Simulation summary

## 1T-VTe<sub>2</sub> (P-3m1)
BEEF-vdW results
mean atomic volume: 27.3 Å3/atom
measured: VTe2 (C2/m): volume 24.47 Å³/atom (diffraction)

## Pd<sub>3</sub>In (Pm-3m)
vdW-DF2 results
mean atomic volume: 18.2 Å3/atom

## C12H11IO (P-1)
r²SCAN+rVV10 results
mean atomic volume: 10.1 Å3/atom

## InAl<sub>3</sub>P<sub>2</sub>Sb<sub>2</sub> (R3m), ε<sub>biax</sub> = +0.5% in the (0001) plane
PBEsol+D3(BJ)+SOC results
mean atomic volume: 25.3 Å3/atom

## Fe<sub>0.25</sub>Al<sub>0.75</sub>BO<sub>3</sub> (R-3c), random solid solution
r²SCAN+U results
mean atomic volume: 8.2 Å3/atom

## K<sub>5</sub>Ba<sub>4</sub>Ru<sub>2</sub>Nb<sub>8</sub>O<sub>30</sub> (P4/m)
r2SCAN results
mean atomic volume: 13.2 Å3/atom

## AlBN2 (P-4m2), at 2.5 GPa
WC results
mean atomic volume: 8.0 Å3/atom

## half-Heusler LiZnN
LDA results
mean atomic volume: 9.2 Å3/atom
measured: volume 9.67 Å³/atom (diffraction)